Simulation summary

Task: estimate the MS-PBEl result for MgHf3Pt2 (space group P4/mmm).
Answer: near-Fermi-level density of states (DOS, window half-width ≈ 0.2 eV) 0.749 states/eV per atom

Q: What does v2-sregTM give for C40 tantalum disilicide (space group P6422, no. 181) (-0.75% (0001) biaxial strain)?
A: The near-Fermi-level density of states (DOS, window half-width ≈ 0.2 eV) is 0.360 states/eV per atom.

Task: estimate the TASK result for a film, in (10-10) orientation, of AuPdSb2 (slab thickness of about 15 Å).
Answer: near-Fermi-level density of states (DOS, window half-width ≈ 0.2 eV) 0.422 states/eV per atom

Q: What does r²SCAN give for Ni3Pt3Ge2Si (space group P-62m, no. 189)?
A: The near-Fermi-level density of states (DOS, window half-width ≈ 0.2 eV) is 0.274 states/eV per atom.

Task: estimate the DFT-LDA result for PdCuSn4 (space group P4/mmm) (+1.5% uniaxial strain along [001], other dimensions held).
Answer: near-Fermi-level density of states (DOS, window half-width ≈ 0.2 eV) 0.376 states/eV per atom

Task: estimate the r²SCAN result for Sr6AsN (space group C2/m, no. 12) ([100] axis strained uniaxially by -2%).
Answer: near-Fermi-level density of states (DOS, window half-width ≈ 0.2 eV) 0.759 states/eV per atom, strain energy per atom 1.760 meV per atom and tension-positive uniaxial stress -0.609 GPa

As measured, unstrained Ni0.5Pt0.5 (alloy, Fm-3m) has an ordered moment of 0.28 μB (for Ni, magnetic diffuse neutron scattering).
Q: What does r²SCAN give for NiPt (space group R-3m, no. 166) (+1% (11-20) biaxial strain)?
A: The near-Fermi-level density of states (DOS, window half-width ≈ 0.2 eV) is 0.605 states/eV per atom, the ⟨vF⟩ is 5.526 10⁵ m/s, the near-EF spin polarization is -40.09 %, the maximum local spin moment is 0.998 μ_B, the strain energy per atom is 3.348 meV per atom and the average in-plane stress (tensile positive) is 3.932 GPa.

Task: estimate the rev-vdW-DF2 result for the (100) surface of LaPd2GaGe (space group P4/nmm) (8.6 Å film).
Answer: near-Fermi-level density of states (DOS, window half-width ≈ 0.2 eV) 0.582 states/eV per atom

Q: What does r²SCAN give for Sc3Mn2IrSnGe2 (space group Amm2) (+3% uniaxial strain along [010])?
A: The near-Fermi-level density of states (DOS, window half-width ≈ 0.2 eV) is 0.415 states/eV per atom, the near-EF spin polarization is -2.33 % and the maximum local spin moment is 3.584 μ_B.

Task: estimate the HSE result for Cu2Pt3Ba (space group P6/mmm, no. 191) ([0001] axis strained uniaxially by -1.2%).
Answer: near-Fermi-level density of states (DOS, window half-width ≈ 0.2 eV) 0.218 states/eV per atom, strain energy per atom 1.406 meV per atom and tension-positive uniaxial stress -2.182 GPa

Task: estimate the GGA-PBEsol result for CaPdAgGa (space group R3m) (on the lattice of CaPdCuGa).
Answer: near-Fermi-level density of states (DOS, window half-width ≈ 0.2 eV) 0.471 states/eV per atom, ⟨vF⟩ 7.196 10⁵ m/s, polarization-averaged intraband plasma energy 6.441 eV, in-plane Drude plasma frequency 7.295 eV, ħω_p,c 4.244 eV and bulk resistivity × MFP, directional mean 10.21 10⁻¹⁶ Ω m²

Q: What does LAK give for V3TaP2 (space group I4mm, no. 107)?
A: The near-Fermi-level density of states (DOS, window half-width ≈ 0.2 eV) is 0.612 states/eV per atom.